Calculated properties

According to GFN1-xTB (tight binding), zinc blende gallium arsenide has a mean atomic volume of 24.1 A^3/atom. As measured, it has a volume of 22.59 Å³/atom (diffraction).
According to r²SCAN+rVV10, LiAs3O4Cl2 (No. 1) has a mean atomic volume of 16.1 A^3/atom.
At the r2SCAN level, Lu4ReRu (No. 123) shows a mean atomic volume of 22.9 A^3/atom.
At the PBE+D3 level, rock salt calcium selenide (-1.2% isotropic strain within the (001) plane) shows a mean atomic volume of 25.4 A^3/atom.
At the r²SCAN+rVV10 level, potassium hexafluorotitanate (K2TiF6) (No. 164) shows a mean atomic volume of 14.0 A^3/atom. Measurements on K2TiF6 (P-3m1) find a volume of 14.63 Å³/atom (diffraction).
At the PBE level, KNi2TeO6 (P312) shows a mean atomic volume of 15.2 A^3/atom.
At the r²SCAN+rVV10 level, scandium oxyhydroxide (ScO(OH)) (No. 62) shows a mean atomic volume of 10.5 A^3/atom.
According to r2SCAN, MgZnO2 (No. 115) (-0.8% isotropic strain within the (100) plane) has a mean atomic volume of 11.7 A^3/atom.